Calculations on O1 Zn2 Zr3 [P4₁32] with r²SCAN yield a computed bandgap energy of 0.0 eV.
Calculations on Ca2 Nb2 Ni1 O8 [C2/c] with HSE06 yield a computed bandgap energy of 4.5 eV.
With HSE06, we obtain for Ce1 N6 Na3 U2 [C2/m] a computed bandgap energy of 2.4 eV.
Calculations on a (11-20) film of ScMoC2 (about 8 Å thick (on the ordered crystal's own axes)) with HSE06 yield a computed bandgap energy of 0.0 eV.
With r²SCAN, we obtain for B6 Ga1 O18 Sc1 Sr6 [R-3] a computed bandgap energy of 5.3 eV.
With HSE06+D3, we obtain for Br1 C1 N1 [Pmmn] (pressure: 8 GPa) a computed bandgap energy of 5.1 eV.
With GGA-PBEsol, we obtain for Mo1 Ni1 [P2₁/m] a computed bandgap energy of 0.0 eV.
Calculations on Cs2SeBr6 [Fm-3m] with HSE06 yield a computed bandgap energy of 2.5 eV.
With HSE06, we obtain for Bi1 Br6 Cs1 Hg1 [P312] a computed bandgap energy of 3.5 eV.
With r²SCAN, we obtain for Ba3Gd2O7 [I4/mmm] a computed bandgap energy of 0.0 eV.
Calculations on In1 Mg3 N1 [Pm-3m] with HSE06 yield a computed bandgap energy of 0.0 eV.
With rVV10, we obtain for In1 Sb3 Se2 Te4 [R3m] (remark: doubtful: the gap is so narrow that the bands may be crossed or inverted) a computed bandgap energy of 0.0 eV.
Calculations on open-framework Si (Si24) [Cmcm] (+2.25% shear strain between [010] and [001]) with HSE06 yield a computed bandgap energy of 1.0 eV. In the lab, unstrained Si (orthorhombic o-Si24 (CAS zeolite type), Cmcm) shows a band gap of 1.3 eV (quasidirect, approximate).
With HSE06, we obtain for Al4 O7 Sr1 [C2/c] a computed bandgap energy of 5.5 eV. As measured, Al4 O7 Sr1 (C2/c) has an optical gap of 5.11 eV (powder, doped with 15% Dy3+, combustion synthesis, UV absorption).
With optPBE-vdW, we obtain for Nb1 Pt4 W3 [I4/mmm] a computed bandgap energy of 0.0 eV.
With rev-vdW-DF2, we obtain for O2 Pd1 [P6₃mc] a computed bandgap energy of 1.0 eV.
With r²SCAN-L, we obtain for Mo1 Nb1 S4 [R-3m] ((2+2) SL) a computed bandgap energy of 0.0 eV.
Calculations on K2TeBr2Cl4 [I4/m] with HSE06 yield a computed bandgap energy of 3.0 eV.
With HSE06, we obtain for Co2VSi2 [I4/mmm] a computed bandgap energy of 0.0 eV.
With r²SCAN, we obtain for Sc4GaAsSe2 [P2/m] a computed bandgap energy of 0.0 eV.
Calculations on cubic double perovskite Sr₂CrNbO₆ (ferromagnetic) with HSE06 yield a computed bandgap energy of 3.2 eV. Experimentally, Sr2CrNbO6 (Fm-3m) has a band gap of 2.36 eV (diffuse reflectance).
Calculations on Mn3 O8 Ta2 [I4₁/a] with GGA-PBEsol yield a computed bandgap energy of 1.5 eV.
Calculations on Ge1 Si1 Zr3 [Cmmm] with r²SCAN yield a computed bandgap energy of 0.0 eV.
With HSE06, we obtain for Y2ScBiS6 [C2/m] (on the lattice of Y2LuScS6) a computed bandgap energy of 1.0 eV.
Calculations on Cr1 S6 Ti2 Zr1 [R3] with HSE06 yield a computed bandgap energy of 0.2 eV.
Calculations on C₃H₄N₄O [P2₁/c] with HSE06 yield a computed bandgap energy of 5.2 eV.
Calculations on CrRh12Pt3 [P4/mmm] with HSE06 yield a computed bandgap energy of 0.0 eV.
Calculations on RbCrF6 [R-3] (-3.6% biaxial strain in the (0001) plane) with HSEsol yield a computed bandgap energy of 2.8 eV.
With WC, we obtain for Cd2 Ge1 Rh2 [C2/m] a computed bandgap energy of 0.0 eV.
Calculations on α-cristobalite SiO₂ [P4₁2₁2] (under +3% shear between [001] and [110]) with HSE06 yield a computed bandgap energy of 7.4 eV. Experiment gives unstrained SiO2 (amorphous, fused silica) a band gap of 9.0 eV (298 K).
Calculations on FrK2F3 [P-3m1] with HSE06 yield a computed bandgap energy of 7.1 eV.
With HSE06, we obtain for Ca1 In1 Li1 Sc1 [F-43m] a computed bandgap energy of 0.0 eV.